Simulation summary

r²SCAN+rVV10 run on TlSnCl3 (Cmcm) finished: V/N = 29.0 Å3/atom
r²SCAN+D3(BJ) run on ordered ZrS1.25Se0.75 (Pm, #6) finished: V/N = 23.9 Å3/atom
HSEsol run on BaS2 (Cmce) finished: V/N = 29.5 Å3/atom [experiment: BaS2 (C2/c): volume 29.04 Å³/atom (diffraction)]
PET-MAD-S 1.6 (machine-learned potential) run on Ca4ZnTe4S (Immm) finished: V/N = 29.2 Å3/atom
r²SCAN+rVV10 run on C44H22F4N4 (P-1, #2) finished: V/N = 10.0 Å3/atom
PBEsol run on CaInVF6 (P312, #149) finished: V/N = 17.3 Å3/atom
r2SCAN run on Ir5Pt4 (I4/mmm, #139) finished: V/N = 14.7 Å3/atom
r²SCAN+rVV10 run on ordered Ba0.5Ca0.5Sb2 (Pm, #6) finished: V/N = 32.2 Å3/atom
SCAN run on tetragonal Cd3P2 finished: V/N = 23.6 Å3/atom [experiment: Cd3P2 (Pn-3m): volume 22.25 Å³/atom (diffraction)]
HSE06+D3(BJ) run on As (R-3m, #166) finished: V/N = 25.3 Å3/atom [experiment: As (Cmce): volume 22.43 Å³/atom (diffraction)]
PBEsol run on Au2PbGa2 (P63/mmc) finished: V/N = 21.2 Å3/atom
r2SCAN run on Fe2InB2 (Cmmm, #65) finished: V/N = 10.4 Å3/atom
PBEsol run on Si (Cmcm) finished: V/N = 14.8 Å3/atom [experiment: Si (Fd-3m): volume 20.02 Å³/atom (300 K, diffraction)]
r2SCAN run on Zn3IrAu2 (P4/mmm, #123) finished: V/N = 14.9 Å3/atom
r²SCAN+rVV10 run on Ba6Se3SCl2 (C2/m) finished: V/N = 33.7 Å3/atom
GAM run on ordered Hg0.2Zn0.8S0.2Se0.8 (I-4m2, #119) finished: V/N = 25.4 Å3/atom